Crystal & Symmetry & System & Theory & Result & lab value \\
\hline
Y3Ir2Zn9 & #71 & - & r2SCAN & avg. Bader charge (Y) 1.68 e; avg. Bader charge (Ir) -1.36 e; avg. Bader charge (Zn) -0.26 e & - \\
Sn4PbGeSi2 & #8 & +3% biaxial strain in the (001) plane, other dimensions held & r2SCAN & mean NN distance 2.650 angstrom; min. Si–1NN distance 2.473 angstrom; longest Si–neighbour distance in the first coordination sphere 2.758 angstrom & - \\
YAu2Al2 & I4/mmm & - & HSE06 & lowest Γ-point phonon frequency excluding acoustic modes (imaginary reported as negative) 69.35 1/cm & - \\
ZnSb2O6 & #136 & (201) facet & r2SCAN & surface energy γ 1.41 J m⁻² & - \\
rhombohedral Y2C(0001)/cubic YH2(111) stack & - & - & r2SCAN+rVV10 & work of separation (WoS) 1.67 J m⁻²; shortest distance across the interface 2.30 angstrom; V_CPD 1.05 eV & - \\
Ag3Te & I4/mmm & - & r2SCAN & intensity reflection coefficient at 450 nm 47 %; intensity reflection coefficient at 550 nm 50 %; intensity reflection coefficient at 633 nm 47 %; intensity reflection coefficient at 650 nm 48 % & - \\
NaFeAs & P4/nmm & - & r2SCAN & highest magnetic moment on any atom 2.96 Bohr magnetons; μ0M 0.00 T & ordered moment = 0.17 μB (for Fe) \\
In2GaN3 & #164 & at 20 GPa & r2SCAN & lowest Γ-point phonon frequency excluding acoustic modes (imaginary reported as negative) 130.5 1/cm; mean κ_lat (T = 300 K) 16.63 W/m·K; lattice thermal conductivity perpendicular to the c axis at 300 K 15.51 W/m·K; c-axis lattice thermal conductivity at 300 K 18.88 W/m·K; κl,avg (300 K, no isotope scattering) 16.70 W/m·K & - \\
Zr6N5 & #12 & - & r2SCAN, for its lowest face & E_surf 1.56 J m⁻²; WF 2.59 eV & - \\
SrLaAg2Sn2 & #164 & - & r2SCAN+SOC & computed VBM–CBM gap 0.00 eV & - \\
Li2S·5H2O & #63 & - & r2SCAN+rVV10 & number of electrons in occupied 2p states per O atom 5.0; barycentre of the filled part of the O 2p band referenced to the valence band edge Ev -4.47 eV; number of electrons in occupied 1s states per H atom 0.4; barycentre of the filled part of the H 1s band referenced to the valence band edge Ev -7.27 eV; number of electrons in occupied 3p states per S atom 5.1; barycentre of the filled part of the S 3p band referenced to the valence band edge Ev -0.26 eV & - \\
Pb4CdTe5 & #139 & - & PET-OMAD-S (machine-learned potential) & single-crystal elastic constant C44 9.35 GPa; Poisson's ratio (Voigt–Reuss–Hill average) 0.291; longitudinal wave speed cL in a polycrystal 2.906 km s⁻¹; shear sound speed (polycrystalline) 1.578 km s⁻¹; elastic Debye temperature θD 164.8 K & - \\
K3Y3TiS8 & #166 & - & r2SCAN+rVV10 shifted to the HSE06 gap & no(589 nm) 2.63; refractive index at 589 nm for light polarized along c 2.30 & - \\
Cu2CdSiSeS3 & #8 & - & r2SCAN shifted to the HSE06 gap & index of refraction along b at a wavelength of 589 nm 2.78; refractive index at 589 nm for light polarized along c 2.78; RI (589 nm, ⊥ bc plane) 2.85 & - \\
beta-Li3Sb & - & - & r2SCAN shifted to the HSE06 gap & static refractive index n(0) 3.01; optical permittivity ε_opt 9.04; real part of the complex refractive index at 589 nm 3.48; direct absorption onset at α = 1 μm⁻¹ 3.09 eV; computed offset of the absorption onset above the band gap 1.89 eV; direct absorption onset at α = 10 μm⁻¹ 3.23 eV & - \\
NdCuOTe & #129 & - & r2SCAN & optical permittivity ε_opt 7.94; lattice contribution to the static dielectric constant 9.35; optical refractive index 2.82; double refraction 0.205; sub-gap reflectivity R 0.227; electronic polarizability αe 13.2 Å³ per formula unit & - \\